Within GLLB-SC, CdZn5SSe5 (P3m1) (-2.4% uniaxial strain along [11-20], other dimensions held) is found to have a calculated smallest direct gap of 2.162 eV. Within B3PW91, Cs3RhF6 (C2/m) is found to have a calculated smallest direct gap of 4.815 eV. ordered Na0.5Li1.5Se (P-4m2) (on the lattice of NaLi3Te2) was studied in HSEsol, where its calculated smallest direct gap equals 2.989 eV. Within HISS+SOC, chalcopyrite copper gallium sulfide (I-42d) (-3% uniaxial strain along [110]) is found to have a calculated smallest direct gap of 2.928 eV, an energy relative to the unstrained structure of 5.805 meV/atom and an applied uniaxial stress (σ > 0 for tension) of -3.329 GPa. Experiment gives unstrained CuGaS2 (chalcopyrite, I-42d) a band gap of 2.38 eV (298 K). Within HSE06, wurtz-kesterite Ag2ZnSiS4 (+1.5% uniaxial strain along [001]) is found to have a calculated smallest direct gap of 3.057 eV, a direction-averaged hole mass m_h (harmonic mean) of 0.885 m₀, an energy relative to the unstrained structure of 0.763 meV/atom and an applied uniaxial stress (σ > 0 for tension) of 0.844 GPa. When unstrained Ag2ZnSiS4 (Pc) is measured, the optical gap is 3.28 eV (at an unstated temperature, by diffuse reflectance spectroscopy). CaSc2SnO6 (R3) (on the lattice of CaY2SnO6) was studied in MGGAC, where its calculated smallest direct gap equals 4.083 eV. Within v2-sregTM, Cd2Zn3S2Se3 (Imm2) (-1.5% uniaxial strain along [010]) is found to have a calculated smallest direct gap of 1.309 eV. Within rev-vdW-DF2, Fr3CuAg2Sb2 (C2/m) is found to have a calculated smallest direct gap of 1.242 eV.